Computed values

[HSE06 hybrid DFT] NbCu2 (Immm) (remark: without LO-TO splitting): top zone-centre optical mode = 223 cm^-1
[HSE06+D3(BJ)] sulfur dioxide (Pmc21) (remark: without LO-TO splitting): top zone-centre optical mode = 1288 cm^-1 [experimental value: SO2 (Aea2): highest zone-centre phonon 1322 cm⁻¹ (infrared absorption)]
[GGA-PBEsol] Sc2ZrIn (Pmmm) (remark: without LO-TO splitting): top zone-centre optical mode = 221 cm^-1
[r2SCAN meta-GGA] zinc telluride, under uniaxial strain of +1.6% in the [111] direction, other dimensions fixed (remark: without LO-TO splitting): top zone-centre optical mode = 172 cm^-1 [experimental value: unstrained ZnTe (F-43m): highest zone-centre phonon 176.8 cm⁻¹ (inelastic neutron scattering at room temperature)]
[r2SCAN meta-GGA] iron arsenic sulfide (P21/c), under an applied pressure of 3 GPa (remark: without LO-TO splitting): top zone-centre optical mode = 467 cm^-1
[SevenNet-0 (machine-learned potential)] PdV2AsTe (P21/m) (remark: without LO-TO splitting): top zone-centre optical mode = 311 cm^-1